Oxygen
Electron affinity: 141 kJ/mol

Hafnium
Electron affinity: 17 kJ/mol

Zirconium
Electron affinity: 42 kJ/mol

Sodium
Electron affinity: 53 kJ/mol